At the harmonic phonons (r2SCAN+U, with PBEsol+U's Born charges) level, Cu2VO3(AsO4) in Cm, no. 8 shows an ω_upper/ω_lower of the lowest-lying phonon gap (r2SCAN+U, 1 if none) of 1.03, a r2SCAN+U ZPE of 71.5 meV atom⁻¹, a vibrational entropy at 298 K (r2SCAN+U) of 238 J/(mol K) and a vibrational heat capacity C_v at 298 K from r2SCAN+U harmonic phonons of 202 J/(mol K).
At the r2SCAN+U, harmonic level, aluminium orthovanadate (AlVO4) in P-1, no. 2 (element: V) shows an ω_upper/ω_lower of the lowest-lying phonon gap (r2SCAN+U, 1 if none) of 1.03, a r2SCAN+U ZPE of 85.2 meV atom⁻¹, a vibrational entropy at 298 K (r2SCAN+U) of 89.4 J/(mol K), a V-projected mean phonon frequency from r2SCAN+U of 429 cm^-1, a V mean force constant ⟨F⟩ from r2SCAN+U of 810 N/m and a r2SCAN+U rms vibrational amplitude of V per Cartesian direction at 0 K of 0.0359 angstrom.
According to harmonic phonons (r2SCAN+U, with PBEsol+U's Born charges), Ca9FeO10 in C2/m, no. 12 (element: Fe) has an ω_upper/ω_lower of the lowest-lying phonon gap (r2SCAN+U, 1 if none) of 1, a r2SCAN+U ZPE of 54.5 meV atom⁻¹, a vibrational entropy at 298 K (r2SCAN+U) of 406 J/(mol K), a vibrational heat capacity C_v at 298 K from r2SCAN+U harmonic phonons of 418 J/(mol K), a Fe-projected mean phonon frequency from r2SCAN+U of 152 cm^-1 and a Fe mean force constant ⟨F⟩ from r2SCAN+U of 91 N/m.
At the r2SCAN+U, harmonic level, TiO2-OI in Pbca shows an ω_upper/ω_lower of the lowest-lying phonon gap (r2SCAN+U, 1 if none) of 1, a r2SCAN+U ZPE of 76.6 meV atom⁻¹, a vibrational entropy at 298 K (r2SCAN+U) of 42.9 J/(mol K) and a harmonic volumetric heat capacity at 298 K (r2SCAN+U) of 3.20 MJ/(m³·K). In the lab, TiO2 (Pbca) shows a standard entropy of 52.62 J/(mol K) (298.15 K, PPMS calorimetry).
At the harmonic phonons (r2SCAN+U, with PBEsol+U's Born charges) level, SrRuO4 in I41/a, no. 88 shows an ω_upper/ω_lower of the lowest-lying phonon gap (r2SCAN+U, 1 if none) of 1.99, a r2SCAN+U ZPE of 60.0 meV atom⁻¹, a vibrational entropy at 298 K (r2SCAN+U) of 152.4 J/(mol K) and a vibrational heat capacity C_v at 298 K from r2SCAN+U harmonic phonons of 118.2 J/(mol K).
At the r2SCAN+U, harmonic level, FeIrO4 in I41md, no. 109 shows an ω_upper/ω_lower of the lowest-lying phonon gap (r2SCAN+U, 1 if none) of 1.1, a r2SCAN+U ZPE of 72.2 meV atom⁻¹ and a vibrational entropy at 298 K (r2SCAN+U) of 102.0 J/(mol K).
According to r2SCAN+U, harmonic, NiAu3O6 in P3121, no. 152 has an ω_upper/ω_lower of the lowest-lying phonon gap (r2SCAN+U, 1 if none) of 1.07, a r2SCAN+U ZPE of 69.3 meV atom⁻¹ and a vibrational entropy at 298 K (r2SCAN+U) of 202 J/(mol K).
At the r2SCAN+U, harmonic level, double perovskite Sr2CoNbO6 in Fm-3m, no. 225 shows an ω_upper/ω_lower of the lowest-lying phonon gap (r2SCAN+U, 1 if none) of 1.14, a r2SCAN+U ZPE of 64.6 meV atom⁻¹ and a vibrational entropy at 298 K (r2SCAN+U) of 202 J/(mol K).
According to harmonic phonons (r2SCAN+U, with PBEsol+U's Born charges), Cu2InO4 in I41/a, no. 88 has an ω_upper/ω_lower of the lowest-lying phonon gap (r2SCAN+U, 1 if none) of 1, a r2SCAN+U ZPE of 65.9 meV atom⁻¹, a vibrational entropy at 298 K (r2SCAN+U) of 133.0 J/(mol K) and a vibrational heat capacity C_v at 298 K from r2SCAN+U harmonic phonons of 133.7 J/(mol K).
According to harmonic phonons (r2SCAN+U, with PBEsol+U's Born charges), Zn3Ni13O16 in Im-3m, no. 229 has an ω_upper/ω_lower of the lowest-lying phonon gap (r2SCAN+U, 1 if none) of 1, a r2SCAN+U ZPE of 58.5 meV atom⁻¹, a vibrational entropy at 298 K (r2SCAN+U) of 618 J/(mol K) and a vibrational heat capacity C_v at 298 K from r2SCAN+U harmonic phonons of 650 J/(mol K).
According to harmonic phonons (r2SCAN+U, with PBEsol+U's Born charges), ZnMnO2 in I-42d, no. 122 has an ω_upper/ω_lower of the lowest-lying phonon gap (r2SCAN+U, 1 if none) of 1.45, a r2SCAN+U ZPE of 57.2 meV atom⁻¹, a vibrational entropy at 298 K (r2SCAN+U) of 91.2 J/(mol K) and a vibrational heat capacity C_v at 298 K from r2SCAN+U harmonic phonons of 80.8 J/(mol K).
According to r2SCAN+U, harmonic, KVO3 in Pbcm has an ω_upper/ω_lower of the lowest-lying phonon gap (r2SCAN+U, 1 if none) of 1.26, a r2SCAN+U ZPE of 65.8 meV atom⁻¹ and a vibrational entropy at 298 K (r2SCAN+U) of 126.0 J/(mol K).
According to r2SCAN+U, harmonic, CuFeO3 in R-3, no. 148 has an ω_upper/ω_lower of the lowest-lying phonon gap (r2SCAN+U, 1 if none) of 1.02, a r2SCAN+U ZPE of 66.4 meV atom⁻¹ and a vibrational entropy at 298 K (r2SCAN+U) of 85.0 J/(mol K).
At the harmonic phonons (r2SCAN+U, with PBEsol+U's Born charges) level, TlFeO3 in Pnma, no. 62 shows an ω_upper/ω_lower of the lowest-lying phonon gap (r2SCAN+U, 1 if none) of 1, a r2SCAN+U ZPE of 55.9 meV atom⁻¹, a vibrational entropy at 298 K (r2SCAN+U) of 115.5 J/(mol K) and a vibrational heat capacity C_v at 298 K from r2SCAN+U harmonic phonons of 102.0 J/(mol K).
At the harmonic phonons (r2SCAN+U, with PBEsol+U's Born charges) level, Li2VO3 in C2/m, no. 12 shows an ω_upper/ω_lower of the lowest-lying phonon gap (r2SCAN+U, 1 if none) of 1, a r2SCAN+U ZPE of 73.1 meV atom⁻¹, a vibrational entropy at 298 K (r2SCAN+U) of 89.4 J/(mol K) and a vibrational heat capacity C_v at 298 K from r2SCAN+U harmonic phonons of 110.4 J/(mol K).
According to harmonic phonons (r2SCAN+U, with PBEsol+U's Born charges), corundum-type chromium sesquioxide (Cr2O3) has an ω_upper/ω_lower of the lowest-lying phonon gap (r2SCAN+U, 1 if none) of 1.09, a r2SCAN+U ZPE of 79.4 meV atom⁻¹, a vibrational entropy at 298 K (r2SCAN+U) of 66.5 J/(mol K) and a vibrational heat capacity C_v at 298 K from r2SCAN+U harmonic phonons of 87.5 J/(mol K). Measurements on it find a standard entropy of 81 J/(mol K) (trigonal) and a heat capacity of 28.4 cal/(mol K) (298 K).
According to harmonic phonons (r2SCAN+U, with PBEsol+U's Born charges), Fe2Al2As2O9 in Pbam, no. 55 has an ω_upper/ω_lower of the lowest-lying phonon gap (r2SCAN+U, 1 if none) of 1.05, a r2SCAN+U ZPE of 75.7 meV atom⁻¹, a vibrational entropy at 298 K (r2SCAN+U) of 248 J/(mol K) and a vibrational heat capacity C_v at 298 K from r2SCAN+U harmonic phonons of 268 J/(mol K).
At the harmonic phonons (r2SCAN+U, with PBEsol+U's Born charges) level, alpha-Cu3V2O8 in P-1 (element: O) shows an ω_upper/ω_lower of the lowest-lying phonon gap (r2SCAN+U, 1 if none) of 1.07, a r2SCAN+U ZPE of 70.9 meV atom⁻¹, a vibrational entropy at 298 K (r2SCAN+U) of 263 J/(mol K), a vibrational heat capacity C_v at 298 K from r2SCAN+U harmonic phonons of 240 J/(mol K), an O-projected mean phonon frequency from r2SCAN+U of 447 cm^-1 and an O mean force constant ⟨F⟩ from r2SCAN+U of 249 N/m.
At the harmonic phonons (r2SCAN+U, with PBEsol+U's Born charges) level, Lu2Mo2O7 in I41/a, no. 88 (element: Lu) shows an ω_upper/ω_lower of the lowest-lying phonon gap (r2SCAN+U, 1 if none) of 1.02, a r2SCAN+U ZPE of 62.3 meV atom⁻¹, a vibrational entropy at 298 K (r2SCAN+U) of 244 J/(mol K), a vibrational heat capacity C_v at 298 K from r2SCAN+U harmonic phonons of 214 J/(mol K), a Lu-projected mean phonon frequency from r2SCAN+U of 103 cm^-1 and a Lu mean force constant ⟨F⟩ from r2SCAN+U of 166 N/m.
At the harmonic phonons (r2SCAN+U, with PBEsol+U's Born charges) level, Sr2MnHfO6 in I4/m, no. 87 shows an ω_upper/ω_lower of the lowest-lying phonon gap (r2SCAN+U, 1 if none) of 1.1, a r2SCAN+U ZPE of 60.6 meV atom⁻¹, a vibrational entropy at 298 K (r2SCAN+U) of 218 J/(mol K) and a vibrational heat capacity C_v at 298 K from r2SCAN+U harmonic phonons of 198 J/(mol K).
At the r2SCAN+U, harmonic level, BaCuO2 in P42/mmc shows an ω_upper/ω_lower of the lowest-lying phonon gap (r2SCAN+U, 1 if none) of 1, a r2SCAN+U ZPE of 46.3 meV atom⁻¹ and a vibrational entropy at 298 K (r2SCAN+U) of 104.0 J/(mol K).
According to harmonic phonons (r2SCAN+U+rVV10, with PBEsol+U's Born charges), CuNi2O3 in C2/m has an ω_upper/ω_lower of the lowest-lying phonon gap (r2SCAN+U, 1 if none) of 1, a r2SCAN+U ZPE of 60.6 meV atom⁻¹, a vibrational entropy at 298 K (r2SCAN+U) of 114.6 J/(mol K), a vibrational heat capacity C_v at 298 K from r2SCAN+U harmonic phonons of 120.0 J/(mol K) and a harmonic volumetric heat capacity at 298 K (dispersion-corrected r2SCAN+U) of 3.58 MJ/(m³·K).
According to harmonic phonons (r2SCAN+U, with PBEsol+U's Born charges), AlVO3 in R3c, no. 161 has an ω_upper/ω_lower of the lowest-lying phonon gap (r2SCAN+U, 1 if none) of 1, a r2SCAN+U ZPE of 80.5 meV atom⁻¹, a vibrational entropy at 298 K (r2SCAN+U) of 65.5 J/(mol K) and a vibrational heat capacity C_v at 298 K from r2SCAN+U harmonic phonons of 87.0 J/(mol K).
According to r2SCAN+U, harmonic, dicesium tetramolybdate (Cs2Mo4O13) in P63, no. 173 has an ω_upper/ω_lower of the lowest-lying phonon gap (r2SCAN+U, 1 if none) of 1.09, a r2SCAN+U ZPE of 67.9 meV atom⁻¹, a vibrational entropy at 298 K (r2SCAN+U) of 464 J/(mol K) and a harmonic volumetric heat capacity at 298 K (r2SCAN+U) of 1.59 MJ/(m³·K).